Simulation summary

Mg3 N4 Ta2 (Cm) by DFT-r2SCAN -> formation energy -1.17 eV/atom
Au3 Ca1 Ga2 (P63/mmc) by DFT-r2SCAN -> formation energy -0.49 eV/atom
delafossite LaCuO2 by r²SCAN+rVV10 -> formation energy -2.50 eV/atom
Al1 In5 N3 P3 (P3m1) by DFT-HSE06 -> formation energy -0.09 eV/atom
SiO2 (silicon dioxide) (I-42d) by DFT-r2SCAN -> formation energy -3.02 eV/atom [measured: SiO2 (alpha quartz, P3121): formation enthalpy = -910.7 kJ/mol (single crystal, 298.15 K)]
Mg1 Ni2 P2 Y1 (P-3m1) by DFT-HSE06 -> formation energy -1.01 eV/atom
Fe1 O1 S1 Sn1 (P4/nmm) by DFT-r2SCAN -> formation energy -0.79 eV/atom
Ba1 O24 Si7 Yb6 (P21/m) by DFT-r2SCAN -> formation energy -3.30 eV/atom
Bi4 Ca1 Cu3 O12 (Im-3) by r²SCAN+U -> formation energy -1.22 eV/atom
In1 Na1 Te2 (I4/mcm) by rVV10 -> formation energy -0.56 eV/atom
Sr2RhCuAl4 (Amm2) by DFT-r2SCAN -> formation energy -0.51 eV/atom
Mg3Zn2O5 (P3m1) by DFT-r2SCAN -> formation energy -2.38 eV/atom
K2 Po2 Zn1 (Ibam) by r²SCAN+rVV10 -> formation energy -0.84 eV/atom
Cl1 I5 Zn2 (C2) by r²SCANh -> formation energy -0.68 eV/atom
Ge3 Ir1 La1 (I4mm) by SevenNet-0 (machine-learned potential) -> formation energy -0.72 eV/atom
Pt1 Si1 Zr4 (P4/mcc) by mBEEF (remark: doubtful: it includes the strain energy of another functional's geometry) -> formation energy -0.81 eV/atom
Ga1 H12 N1 Sn3 (R3m) by r²SCAN+D3(BJ) -> formation energy 0.22 eV/atom
Al4 S1 Se3 (Cm) by r²SCAN+D3(BJ) -> formation energy -0.87 eV/atom
Ga1 In1 V6 (Pm-3) by DFT-r2SCAN -> formation energy -0.10 eV/atom
Ir2 Si1 (Fm-3m) by PET-OMAD-S (machine-learned potential) -> formation energy -0.51 eV/atom
Co1 Fe1 (Amm2) by DFT-r2SCAN -> formation energy -0.14 eV/atom
Ni5 O8 S1 (R-3m) by r²SCAN+U -> formation energy -1.25 eV/atom
K2LiCrSe4 (Fddd) by r²SCAN+rVV10 -> formation energy -1.02 eV/atom
LaS (lanthanum monosulfide) (P63/mmc) by r²SCAN+rVV10 -> formation energy -2.40 eV/atom [measured: LaS (Fm-3m): formation enthalpy = -455 kJ/mol (298 K, thermochemical tables)]
Ca1 Fe3 O12 Ti4 (Im-3) by r²SCAN+U -> formation energy -2.78 eV/atom
Au1 Cu1 In2 Se4 (I-4) by r²SCAN+D3(BJ) -> formation energy -0.44 eV/atom
Fe1 Ni2 Rh1 (P4/mmm) by DFT-r2SCAN -> formation energy -0.14 eV/atom
S1 Se1 Zn2 (P-4m2) by WC -> formation energy -0.74 eV/atom
CdGeN2 (Pna21) by r²SCANh -> formation energy -0.11 eV/atom
Cr2 In1 O8 Tl1 (C2/m) by DFT-r2SCAN -> formation energy -1.75 eV/atom
Cs4PtS (P4/mmm) by DFT-r2SCAN -> formation energy -0.67 eV/atom
Au2 Ba1 S3 Se1 Sn1 (P1) by r²SCAN+rVV10 -> formation energy -0.85 eV/atom